Simulation summary

tetragonal Ta<sub>4</sub>Nb<sub>3</sub>Re (P4/mmm) / r2SCAN / volume: 17.5 Å3/atom
orthorhombic SnO (P2<sub>1</sub>2<sub>1</sub>2<sub>1</sub>) / HSE06 / volume: 20.1 Å3/atom; vs observed: SnO (P4/nmm): volume 17.48 Å³/atom (diffraction)
LaMgNi2P2 (P-3m1) / r2SCAN / volume: 16.0 Å3/atom
monoclinic Sb<sub>2</sub>Se<sub>2</sub>BrCl (Pm) / rVV10 / volume: 29.7 Å3/atom
trigonal K<sub>2</sub>AlF<sub>6</sub> (P-3m1) / OFR2 / volume: 13.4 Å3/atom
tetragonal Cs<sub>3</sub>RbNa<sub>4</sub>Se<sub>2</sub>Te<sub>2</sub> (I4mm) / r2SCAN / volume: 36.4 Å3/atom
orthorhombic Mg<sub>5</sub>Cd<sub>5</sub>Y<sub>2</sub> (Pmmm), (1+1) SL / PET-OMat-S (machine-learned potential) / volume: 23.5 Å3/atom
cubic RuBi<sub>2</sub> (Fm-3m) / PBEsol / volume: 23.9 Å3/atom
orthorhombic Ca<sub>2</sub>CdO<sub>3</sub> (Immm) / SevenNet-l3i5+D3(BJ) (machine-learned potential) / volume: 13.6 Å3/atom
hexagonal SrVB<sub>4</sub> (P6/mmm) / r2SCAN / volume: 10.4 Å3/atom
Ta3VCrN5 (R3m) / PBEsol / volume: 9.7 Å3/atom
orthorhombic CsBaCoF<sub>6</sub> (Imma) / r²SCAN+U / volume: 18.7 Å3/atom
monoclinic Ca<sub>6</sub>Bi<sub>3</sub>P (P2<sub>1</sub>/c) / r²SCAN+rVV10 / volume: 33.8 Å3/atom
rhombohedral Au<sub>5</sub>Pb (R32) / HSE06 / volume: 19.1 Å3/atom
C20H16F2Ge (Cc) / r²SCAN+rVV10 / volume: 10.3 Å3/atom
HfNbFe (Imma) / HSE06 / volume: 16.5 Å3/atom
Co2RhPt9 (P4/mmm) / r2SCAN / volume: 14.7 Å3/atom
orthorhombic Dy<sub>3</sub>GaO<sub>6</sub> (Cmc2<sub>1</sub>) / r2SCAN / volume: 13.2 Å3/atom; vs observed: volume 13.43 Å³/atom (diffraction)
cubic Mn<sub>2</sub>CoGe (F-43m), -3% equibiaxial strain in (001) / HISS (remark: doubtful: the run may have ended in a false, metastable or unconverged electronic or spin state) / volume: 14.7 Å3/atom
triclinic Cu<sub>3</sub>InAlBi<sub>3</sub> (P1) / r²SCAN+rVV10 / volume: 24.1 Å3/atom
rhombohedral TlInF<sub>6</sub> (R-3) / PBEsol / volume: 15.3 Å3/atom
Na2Pd3S4 (Fddd) / r2SCAN / volume: 20.7 Å3/atom
monoclinic SrCaP (P2/m) / rev-vdW-DF2 / volume: 37.7 Å3/atom
tetragonal Sr<sub>2</sub>GeO<sub>4</sub> (I4/mmm), +1% equibiaxial strain in (001) / PBEsol / volume: 13.1 Å3/atom
hexagonal HfTaAlC (P6<sub>3</sub>mc) / r2SCAN / volume: 15.3 Å3/atom
cubic ZrAgZn<sub>2</sub> (F-43m) / MS2 / volume: 16.6 Å3/atom
Hf2PtAl2 (P4/mbm) / r2SCAN / volume: 17.7 Å3/atom
orthorhombic SrIrGa<sub>4</sub> (Cmcm) / r2SCAN / volume: 19.5 Å3/atom
orthorhombic Y<sub>3</sub>SiTe<sub>2</sub> (Immm) / r²SCAN+rVV10 / volume: 27.8 Å3/atom
monoclinic NiFe<sub>2</sub>I<sub>8</sub> (C2/m) / r²SCAN+U+rVV10 / volume: 36.8 Å3/atom
NbFeSb half-Heusler / r2SCAN / volume: 17.3 Å3/atom
cubic AlNbO<sub>4</sub> (F-43m) / SCAN+rVV10 / volume: 23.4 Å3/atom